Calculated properties

AlCe3FeS7 (P63) by r²SCAN -> Bader volume averaged over Ce sites 19.9 Å3, Bader volume averaged over Fe sites 10.8 Å3, Bader volume averaged over Al sites 4.9 Å3, Bader volume averaged over S sites 27.3 Å3
HfS2Se4Sn2 (P3m1) by PET-OMAD-S+D3(BJ) (machine-learned potential) -> elastic constant C44 15.10 GPa, Poisson's ratio (Hill) 0.260
Hf3Zn (P4/mmm) by DFT-LDA -> V/N 18.9 Å³ per atom
Ag2F6Si (C2/m) by r²SCAN -> me* at 2° from c 0.51 m₀, conduction-band effective mass along b 0.59 m₀, me* at 2° from the (100) plane normal 0.61 m₀
(010)-oriented AlIn2Sb3 surface (Pmmn), thickness t = 11.7 Å by HSE -> WF 4.15 eV
AuIrPdTi (I-4m2) by r²SCAN (remark: without LO-TO splitting) -> highest phonon wavenumber at q = 0 (without LO–TO splitting) 216 1/cm
rhombohedral Bi4Se3(0001) on a monoclinic TiO(20-1) substrate by r2SCAN+rVV10 -> ideal work of separation (W_sep) 1.99 J/m2, shortest nearest-neighbour distance across the interface 2.54 Å, work function of the film minus that of the substrate 2.12 eV
AgLu3O6 (P2/m) by r²SCAN -> lowest zone-center optical phonon frequency (negative if imaginary) -160.1 1/cm
Ca4InZn (C2/c) by r²SCAN -> absolute value of the nuclear quadrupole coupling constant of indium 123 MHz, highest nuclear quadrupole resonance frequency of indium 19.0 MHz
Cu2IrNa3O6 (C2/m) by r2SCAN+U -> magnetization M 0.00 Bohr magnetons per atom
Au4SrZn (C2/m) by r²SCAN -> V/N 21.2 Å³ per atom
GaLaPd (P-6m2) by r²SCAN -> electronic density of states near the Fermi level (within about 0.2 eV) 0.713 states/eV per atom, mean magnitude of the group velocity on the Fermi surface 4.898 10⁵ m/s, isotropically averaged Drude plasma energy 4.764 eV, free-carrier plasma energy in the ab plane 4.931 eV, Drude plasma frequency for light polarized along c 4.411 eV, direction-averaged ρλ 12.23 10⁻¹⁶ Ω m²
BeH4O4P2 (P41212), hole-type charge carriers by HSE06 with spin–orbit coupling -> absolute Seebeck coefficient S(T = 600 K) at doping level N = 1e+18 cm⁻³ 748 μV K⁻¹, absolute Seebeck coefficient S(T = 600 K) at doping level N = 1e+19 cm⁻³ 550 μV K⁻¹, absolute Seebeck coefficient S(T = 600 K) at doping level N = 1e+20 cm⁻³ 352 μV K⁻¹, absolute Seebeck coefficient S(T = 600 K) at doping level N = 1e+21 cm⁻³ 160 μV K⁻¹
LaSc3Au2 (Pmc21) by r²SCAN -> elastic stiffness constant C11 123 GPa, elastic stiffness constant C12 62.4 GPa, elastic stiffness constant C13 50.4 GPa, elastic stiffness constant C22 102 GPa, elastic stiffness constant C23 60.3 GPa, elastic stiffness constant C33 82.3 GPa
Au2TiZn (P4/mmm) by r²SCAN -> Ti magnetic moment 0.83 μB
Ge2PaTe6Tl3 (C2/m) by r2SCAN+rVV10 shifted to the HSE06 gap -> theoretical absorption onset energy minus bandgap 0.65 eV, photon energy hν at the 10 per micron onset of direct absorption 1.99 eV, direct absorption coefficient at 589 nm 20 per μm, η_max of an ideal 0.5 μm thick solar cell (direct transitions only) 16.0 %
AuS2Sb2 (P21/m) by HSE06 with spin–orbit coupling -> Seebeck coefficient along the most conductive principal axis at 300 K without doping -2 μV K⁻¹, Seebeck coefficient along the most conductive principal axis at 600 K without doping -3 μV K⁻¹, Seebeck coefficient along the most conductive principal axis at 900 K without doping -3 μV K⁻¹, intrinsic S at T = 300 K along the principal axis with the second-largest σ 20 μV K⁻¹, intrinsic S at T = 600 K along the principal axis with the second-largest σ 35 μV K⁻¹, intrinsic S at T = 900 K along the principal axis with the second-largest σ 46 μV K⁻¹
MgRh2 (Cm) by r²SCAN -> E_f -0.25 eV atom⁻¹
C10H8BCl2N2 (P-1) by rVV10 -> cell length a 6.875 Å, b-axis lattice constant 8.618 Å, lattice parameter c 9.241 Å, crystallographic density Dx 1.586 g cm⁻³, average nearest-neighbour interatomic distance 1.229 Å; vs expt.: a = 6.899, b = 8.749, c = 9.278 Å (100 K, X-ray diffraction, on the paper's own axes)
PuBr3-type DyCl3(001) on an orthorhombic MgTi2O5(001) substrate, lattice match 2 by r2SCAN+rVV10 -> ideal work of separation (W_sep) 0.245 J/m2, shortest nearest-neighbour distance across the interface 2.62 Å, interface dipole potential step ΔV -0.0250 eV
O3PbSn (I4/mcm) by GGA-PBEsol -> V/N 13.4 Å³ per atom; vs expt.: O3PbSn (Fd-3m): volume 15.39 Å³/atom (diffraction)
(001)-oriented GaMg surface (Cmcm), thickness t = 10.3 Å by r²SCAN -> WF 4.23 eV
ScY (C2/m) by r²SCAN -> E_f 0.04 eV atom⁻¹
(010)-oriented BGaInP3 surface (Cm), thickness t = 3.7 Å by r²SCAN -> surface electron affinity (EA) 3.66 eV